When MnAs (NiAs type, P63/mmc, 4 atoms per cell, composition may deviate from nominal) is measured, the conventional cell volume is 68.31 Å³. Researchers measured Sr2IrO4 (tetragonal, I41/acd, Z = 8, 13 K) and found that its conventional cell volume is 776.2 Å³. Researchers measured GdVO4 (ZrSiO4 type, I41/amd, 24 atoms per cell) and found that its conventional cell volume is 324.8 Å³. When YNi2 (Laves phase, Fd-3m, Z = 8, X-ray powder diffraction) is measured, the conventional cell volume is 370.3 Å³. When H9C4N2Cl (C2/c, 128 atoms per cell, 293 K, diffraction) is measured, the conventional cell volume is 1215 Å³. When CrCuO2 (R-3m, hexagonal axes, 12 atoms per cell, diffraction) is measured, the conventional cell volume is 130.9 Å³. Researchers measured ErZn (CsCl type, Pm-3m, 2 atoms per cell, 298 K) and found that its conventional cell volume is 44.06 Å³. When CrH12PdN4O4 (I41/amd, 88 atoms per cell, diffraction) is measured, the conventional cell volume is 818.7 Å³. When ZrTe2 (octahedral, P-3m1, Z = 1, metal-rich sample) is measured, the conventional cell volume is 89.59 Å³. Researchers measured Cu5Zn8 (gamma-brass type, I-43m, Z = 4, neutron diffraction) and found that its conventional cell volume is 697.6 Å³. When FeH6C4O6 (P212121, 68 atoms per cell, 173 K, diffraction) is measured, the conventional cell volume is 630.1 Å³. Researchers measured TiNi3 (D0_24, P63/mmc, Z = 4, 74.77 at.% Ni) and found that its conventional cell volume is 188 Å³. When Cr3B7O13I (cubic boracite, F-43c, Z = 8, X-ray diffraction) is measured, the conventional cell volume is 1822 Å³. When Pa (α-Pa, I4/mmm, 2 atoms per cell) is measured, the conventional cell volume is 49.81 Å³. When KMoAsO6 (Pnma, 36 atoms per cell, 293 K, diffraction) is measured, the conventional cell volume is 493.2 Å³. Researchers measured Y2O3 (D5_3 (bixbyite type), Ia-3, 80 atoms per cell, diffraction) and found that its conventional cell volume is 1198 Å³. Researchers measured C6H6ON2 (P21/c, Z = 4, 90 K, diffraction) and found that its conventional cell volume is 559 Å³. Researchers measured C9H11AlO2Se (P-1, Z = 2, 163 K, diffraction) and found that its conventional cell volume is 546.7 Å³. Researchers measured W2CCl8 (Pbca, 88 atoms per cell, diffraction) and found that its conventional cell volume is 2302 Å³. When SrH2C2O4 (P212121, Z = 4, 293 K, diffraction) is measured, the conventional cell volume is 436.4 Å³. Researchers measured TbSiPt (Pnma, Z = 4, diffraction) and found that its conventional cell volume is 221.7 Å³. When Eu2MgSi2O7 (P-421m, Z = 2, 293 K, diffraction) is measured, the conventional cell volume is 332.1 Å³. When Rb2Ni3S4 (Fmmm, Z = 4, powder XRD) is measured, the conventional cell volume is 796 Å³. Researchers measured NaGaSi2O6 (C2/c, Z = 4, 295 K, diffraction) and found that its conventional cell volume is 417.2 Å³. Researchers measured HoGaNi (Pnma, Z = 4, diffraction) and found that its conventional cell volume is 213.1 Å³. Researchers measured CONBr (P212121, Z = 8, 90 K, diffraction) and found that its conventional cell volume is 584.7 Å³. Researchers measured CeNi3 (hP24, P63/mmc, 24 atoms per cell) and found that its conventional cell volume is 355.2 Å³. When BaMn2Ge2 (I4/mmm, 10 atoms per cell, 270 K, neutron powder diffraction) is measured, the conventional cell volume is 219.7 Å³. Researchers measured K6(Sb12O18)(SbS3)2 (cetineite, P63, 44 atoms per cell, single crystal, formula omits disordered guest ions and water in channels, X-ray diffraction) and found that its conventional cell volume is 1000 Å³. Researchers measured Co2VSn (Fm-3m, Z = 4) and found that its conventional cell volume is 213.8 Å³. Researchers measured EuB2O4 (Pbcn, Z = 4, diffraction) and found that its conventional cell volume is 345.4 Å³. When Tl2SiF6 (Fm-3m, 36 atoms per cell, 293 K, powder X-ray diffraction) is measured, the conventional cell volume is 627.9 Å³.